- Fe3Co4 (#139): r²SCAN net spin moment 2.24 Bohr magnetons per atom
- TaCoPtAl (#216): MACE-MPA-0 (machine-learned potential) cell volume per atom 14.6 Å3/atom
- Hf6ZnSb2 (#189): r²SCAN imaginary part of the dielectric constant due to interband transitions at 0.5 eV 30, imaginary part of the dielectric constant due to interband transitions at 0.75 eV 27, imaginary part of the dielectric constant due to interband transitions at 1 eV 30, imaginary part of the dielectric constant due to interband transitions at 1.25 eV 26, imaginary part of the dielectric constant due to interband transitions at 1.5 eV 24, imaginary part of the dielectric constant due to interband transitions at 2 eV 21
- YMgAg (#189), dilute limit of Si doping: r²SCAN (remark: it replaces Ag; with a chemical potential of -0.63 eV for the replaced atom) heat of solution with respect to the pure elemental solute -1.82 eV
- double perovskite Ba2LuReO6: r²SCAN net spin moment 0.00 Bohr magnetons per atom
- BaMgSbF7 (#14): r²SCAN shifted to the HSE06 gap n(589 nm) at 42° from c 1.59, index of refraction for b-polarized light (589 nm) 1.60, 589 nm refractive index along an indicatrix axis inclined at 37° to a 1.60
- Pt2CuGa (#123): r²SCAN softest optical mode frequency at q = 0 (negative if unstable) 82.77 cm^-1
- C19H12CoN4O4 (#9): r²SCAN+rVV10 shifted to the HSE06 gap static refractive index n(0) 1.87, high-frequency dielectric constant ε∞ 3.52, refractive index at 589 nm 1.96, static electronic birefringence 0.208, optical anisotropy Δn (589 nm) 0.246, direct-transition absorption onset at α = 1 × 10⁴ cm⁻¹ 2.77 eV
- Sm2Co5Ga2 (#166), (10-11) surface, Co-terminated, with Sm beneath: r²SCAN work function Φ 3.40 eV
- EuP5O14 (#14): r²SCAN m* of holes at 16° from the a-axis 28 m_e, hole effective mass at 16 degrees from the direction perpendicular to the ab plane 33 m_e, mh* (∥ b) 43 m_e
- Ca5Ge3/SiGe(001) metal-semiconductor junction: r²SCAN interfacial energy per unit area (γ_int) 0.16 J/m^2
- Ti2VPd (#123): r²SCAN volume scaling exponent of the magnetic moment 4.04, bulk modulus 139 GPa
- C54 TiGe2 (Fddd): PET-MAD-S 1.6 (machine-learned potential) cell volume per atom 15.9 Å3/atom; vs lab value: volume 15.97 Å³/atom (diffraction)
- Ti2IrPt5 (Pbam), 193Ir Mössbauer spectrum: r²SCAN δ(Ir) relative to metallic Ir 0.07 mm/s
- TlErS2 (#166), (10-14) surface, S-terminated, with TlEr beneath, from the bulk band edges: HSE (remark: 4f levels left out) CBM depth below vacuum 2.56 eV
- Sr6CdZr(BO3)6 (#148): r²SCAN mean phonon frequency ⟨ω⟩ for Sr atoms 131 cm^-1, mean phonon frequency ⟨ω⟩ for Cd atoms 123 cm^-1, mean phonon frequency ⟨ω⟩ for Zr atoms 240 cm^-1, mean phonon frequency ⟨ω⟩ for B atoms 892 cm^-1, mean phonon frequency ⟨ω⟩ for O atoms 461 cm^-1
- monoclinic BaMo2TeO9: r²SCAN largest electro-optic tensor element rij 9.00 pm/V, maximum n³r 78.6 pm/V, maximum n³r/ε with ε along the applied field 3.63 pm/V
- Rb3AcPu2S6 (#12): r²SCAN+rVV10 energy above the ground-state hull 8 meV atom⁻¹, cohesive energy per atom 4.70 eV/atom, volumetric mass density 5.41 g/cc, energy of formation including the spin-orbit interaction -2.007 eV/atom
- Fe12CoGe3 (#221): r²SCAN unscreened plasma frequency 4.84 eV, root-mean-square Fermi velocity 4.03 ×10⁵ m/s, ρλ 11.5 ×10⁻¹⁶ Ω m², current spin polarisation P 78 %
- Y5Rh2Te2 (#64): r²SCAN+rVV10 zz component of the Rh electric-field-gradient tensor in its principal axis system 5.10 ×10²¹ V/m², rhodium electric field gradient (EFG) asymmetry parameter 0.32, zz component of the Te electric-field-gradient tensor in its principal axis system 5.66 ×10²¹ V/m², tellurium electric field gradient (EFG) asymmetry parameter 0.59
- Ni21B6Sb2 (Fm-3m): r²SCAN C11 325 GPa, C12 187 GPa, C44 86.4 GPa
- YHf8Al3 (#123): r²SCAN bulk modulus B 101 GPa
- NaSmSe2 (#166), V_Se: r²SCAN+rVV10 with HSE06 band edges (remark: further charges may be stable) photoluminescence linewidth at 300 K for recombination of a valence-band hole with the defect in charge state +1 0.44 eV
- CuCoSnS4 (#74): r²SCAN + spin-orbit coupling (remark: The undoped crystal's own electrons and holes change the coefficient by 10 μV/K or more up to 10¹⁹ per cm³ at 600 K and up to 10²⁰ at 900 K, and the second set's often at heavier doping and lower temperature too. Those values, of which some even have their sign reversed, hang on the gap, and on giving electrons and holes the same relaxation time. r2SCAN usually makes a gap too narrow) 300 K thermoelectric power (TEP) without doping -389 μV/K, 600 K thermoelectric power (TEP) without doping -230 μV/K, 900 K thermoelectric power (TEP) without doping -179 μV/K